In the lab, K4CdP2 (R-3m) shows a highest zone-centre phonon of 355 cm⁻¹ (powder, far-infrared absorption). We ran r²SCAN+rVV10 on K4CdP2 [No. 166] (remark: without LO-TO splitting) and found that its ω_max(Γ) is 349 cm⁻¹.
When Ba3Lu4O9 [R3] is calculated with GGA-PBEsol (remark: without LO-TO splitting), the ω_max(Γ) is 671 cm⁻¹.
We ran r²SCAN on KNa2TlBrCl3 [No. 6] (+3% equibiaxial strain in (001)) (remark: without LO-TO splitting) and found that its ω_max(Γ) is 164 cm⁻¹.
We ran r²SCAN on HfSnO4 [No. 109] (remark: without LO-TO splitting) and found that its ω_max(Γ) is 788 cm⁻¹.
We ran HSE06+D3(BJ) on V2Se [No. 129] (remark: without LO-TO splitting) and found that its ω_max(Γ) is 360 cm⁻¹.
We ran WC on CsBeAs [No. 194] (remark: without LO-TO splitting) and found that its ω_max(Γ) is 523 cm⁻¹.
When Ti3NiPd2Ge3 [No. 38] (+4.5% uniaxial deformation along [100]) is calculated with r²SCAN (remark: without LO-TO splitting), the ω_max(Γ) is 276 cm⁻¹.
When Na2Cu2Si4O11·2H2O [P-1] is calculated with r²SCAN (remark: has imaginary modes; without LO-TO splitting), the ω_max(Γ) is 3817 cm⁻¹.